Calculations on tetragonal In2Al (#140) with r2SCAN meta-GGA yield an In-5s N(E_F) per eV per In atom of 0.13, an In-5p N(E_F) per eV per In atom of 0.29 and an Al-3p N(E_F) per eV per Al atom of 0.25. Calculations on neutral silicon on the gold site (Si_Au) in orthorhombic YAuSi (#62) (24-site supercell) with DFT (PBEsol) yield an avg. 1NN radial relaxation around the defect (+ outward, − inward) of -0.057 Å and a maximum atomic displacement in the host lattice of 0.156 Å. With DFT (PBEsol), we obtain for a neutral vacant gallium site (Va_Ga) (next to 8 Ga, 2 Hf and 2 Zr) in tetragonal ordered Hf0.5Zr0.5Ga3 (#123) (32-site supercell) an electronic DOS in a window of about ±0.4 eV centered on the Fermi energy of 0.359 states/eV per atom. Calculations on Zr66.7Fe16.6Ni16.6 glass with r2SCAN meta-GGA (remark: a learned potential made the glass) yield a c_v (harmonic, 100 K) of 0.223 J/(g K), a c_v (harmonic, 150 K) of 0.266 J/(g K), a c_v (harmonic, 200 K) of 0.284 J/(g K), a c_v (harmonic, 250 K) of 0.294 J/(g K), a c_v (harmonic, 300 K) of 0.299 J/(g K) and a c_v (harmonic, 400 K) of 0.305 J/(g K). With PBEsol with spin–orbit coupling, we obtain for cubic LaPt4In (#216) a free-carrier plasma frequency of 2.9 eV, a ⟨v_F²⟩^(1/2) of 0.36 ×10⁶ m/s, a logarithmic average phonon frequency ω_log of 5.9 meV, a root-mean-square phonon energy ħω_2 weighted by electron–phonon coupling of 8.9 meV, a λ⟨ω²⟩ of 58 meV² and a λ-weighted median phonon energy of 5.8 meV. Calculations on holes in the valence band of monoclinic Tl4O3 (#11) with HSE06 with spin–orbit coupling yield a maximum power factor per unit relaxation time (PF/τ) for Seebeck magnitudes ≥ 100 μV/K at 300 K of 11 ×10¹⁰ W/(m K² s). With r2SCAN+rVV10 with HSE06 band edges, we obtain for a tin dopant on a bismuth site (Sn_Bi) in monoclinic BiScS3 (#11) (at the chemical potential limit most favorable to the defect) a ΔH_f (E_F = E_VBM + E_g/2) of 0.50 eV. With r2SCAN meta-GGA, we obtain for a 4H-SiC channel with an a-Hf0.9P0.1O2.05 dielectric (remark: a learned potential made the glass) a dielectric layer mass density of 7.890 g/cm^3 and an optical dielectric constant of the insulator of 3.759. With r2SCAN+rVV10, we obtain for Cmcm Gd3NbO7(100) on F-43m SiC(110) a work of separation of 1.82 J/m² and a minimum interfacial distance of 1.67 Å. With r2SCAN meta-GGA, we obtain for hexagonal Ni3Sn (#194) (ε_[11-20] = +3%, uniaxial) a calculated bandgap energy of 0.00 eV. Experimentally, unstrained Ni3Sn (P63/mmc) has a band gap of 0 eV (metallic, no gap). Calculations on tetragonal MoFe2Rh5 (#139) with r2SCAN meta-GGA yield a Mo-4d N(E_F) per eV per Mo atom of 0.43, a Fe-3d N(E_F) per eV per Fe atom of 0.63 and a Rh-4d N(E_F) per eV per Rh atom of 0.62. Calculations on CaEuNCl (R3m) with r2SCAN meta-GGA yield a closest Ca–N contact distance of 2.48 Å, a closest Eu–N contact distance of 2.50 Å and a closest Ca–Cl contact distance of 2.91 Å. Calculations on hexagonal Ca(SH)I (#186) with r2SCAN+rVV10 yield a ρ of 3.08 g/cm^3, an energy above the convex hull of competing phases of 15 meV atom⁻¹ and a cohesive energy E_c of 3.64 eV per atom. With r2SCAN meta-GGA, we obtain for Co34Fe29B24Ta13 glass (remark: a learned potential made the glass) a c_v (harmonic, 100 K) of 0.178 J/(g K), a c_v (harmonic, 150 K) of 0.248 J/(g K), a c_v (harmonic, 200 K) of 0.292 J/(g K), a c_v (harmonic, 250 K) of 0.321 J/(g K), a c_v (harmonic, 300 K) of 0.340 J/(g K) and a c_v (harmonic, 400 K) of 0.363 J/(g K). With r2SCAN meta-GGA, we obtain for CaCuO2 (P4/mmm) a closest Cu–O contact distance of 1.92 Å and a closest Ca–O contact distance of 2.49 Å. With r2SCAN meta-GGA, we obtain for orthorhombic Sc6Fe2Au (#71) a DOS at the Fermi level (SOC included) of 0.76 per eV per atom. Calculations on hexagonal ZrCo3Si2 (#191) with r2SCAN meta-GGA yield a mean Bader effective charge Q_B of Zr of 1.77 e, a mean Bader effective charge Q_B of Co of -0.68 e and a mean Bader effective charge Q_B of Si of 0.13 e. Calculations on tetragonal La2NiIr4Ga3 (#115) with r2SCAN meta-GGA yield a La-5d N(E_F) per eV per La atom of 0.47, a La-4f N(E_F) per eV per La atom of 0.059, a Ni-3d N(E_F) per eV per Ni atom of 0.99, an Ir-5d N(E_F) per eV per Ir atom of 0.44, a Ga-4s N(E_F) per eV per Ga atom of 0.065 and a Ga-4p N(E_F) per eV per Ga atom of 0.37. With r2SCAN meta-GGA, we obtain for monoclinic La2Mg2In (#12) a bulk elastic modulus of 36 GPa. With r2SCAN meta-GGA, we obtain for cubic V6IrAs (#200) (remark: metallic, and in good metals electrons carry most of the heat) a K/G of 2.06, a longitudinal acoustic velocity of 6.45 km/s, a transverse sound velocity of 3.50 km/s, an average elastic wave velocity v_m of 3.90 km/s, a θ_D of 490 K and a lower limit of lattice thermal conductivity of 1.3 W m⁻¹ K⁻¹. Calculations on cubic ErAl2 (erbium dialuminide) (#227) with r2SCAN meta-GGA yield a formation energy per atom of -0.58 eV per atom. With r2SCAN meta-GGA, we obtain for monoclinic SrAg2GeSe2S2 (#5) a G of 15.8 GPa, a Young's modulus of elasticity of 42.0 GPa, a Poisson coefficient of 0.33, a ρ of 5.13 g/cm^3, a K of 37.8 GPa and a universal elastic anisotropy (A_U) of 0.73. With HSE06 hybrid DFT, we obtain for BaYAgO3 (P21/m) an electronic part of the relative permittivity (ε_el) of 3.95, an optical index n of 1.99, a n_max − n_min of 0.059, a below-bandgap Fresnel reflectance of 0.109 and a clamped-ion polarisability of 13.2 Å³ per formula unit. With HSE06 with spin–orbit coupling, we obtain for electrons in the conduction band of monoclinic ordered Sn0.25Ge0.75S (#6) a maximum PF/τ at 300 K of 8.7 ×10¹⁰ W/(m K² s), a maximum PF/τ at 600 K of 28 ×10¹⁰ W/(m K² s) and a maximum PF/τ at 900 K of 56 ×10¹⁰ W/(m K² s). Calculations on triclinic LiCrMo2O8 (#2) with r2SCAN+U and HSE06 yield an electronic part of the relative permittivity (ε_el) of 3.77, an ionic part of the relative permittivity of 5.26, an optical index n of 1.94, a n_max − n_min of 0.062, a below-bandgap Fresnel reflectance of 0.102 and a clamped-ion polarisability of 17.9 Å³ per formula unit. Calculations on tetragonal EuAgSeF (#129) with r2SCAN meta-GGA yield a volume-normalized absorption cross section of a small nanosphere in water (400–700 nm) of 3.6 μm²/μm³ and a volume-normalized absorption cross section of a small nanosphere in water (700–1350 nm) of 4.3 μm²/μm³. With DFT (PBEsol), we obtain for orthorhombic Sc2Se3 (scandium(III) selenide) (#62) (+1.5% (001) biaxial strain) an energy difference ΔE with respect to the unstrained lattice of 4.068 meV atom⁻¹ and a half-trace of the in-plane stress tensor (compression negative) of 2.098 GPa. With WC, we obtain for HfNbNi (P4/nmm) a calculated bandgap energy of 0.00 eV. With r2SCAN with HSE06 band edges, we obtain for an interstitial hydrogen atom (H_i) in orthorhombic LiB13C2 (#74) (at the chemical potential limit most favorable to the defect) a ΔH_f (E_F = E_VBM + E_g/2) of 0.85 eV. Calculations on tetragonal LaNiPtSb2 (#129) with r2SCAN meta-GGA yield an interband part of Im ε(ω) at a photon energy of 3 eV of 11 and an interband part of Im ε(ω) at a photon energy of 5 eV of 8.2. With r2SCAN meta-GGA, we obtain for Ba3Sc2O5Te (P4/mmm) (at 600 K) a lattice thermal conductivity along the a axis of 2.4 W m⁻¹ K⁻¹, a κ_ph ∥ b of 2.4 W m⁻¹ K⁻¹ and a κ_L along c of 1.2 W m⁻¹ K⁻¹. Calculations on KCuPuSe3 (Cmcm) with r2SCAN+rVV10 yield a splitting between the top valence band and the next same-spin band of 0.15 eV.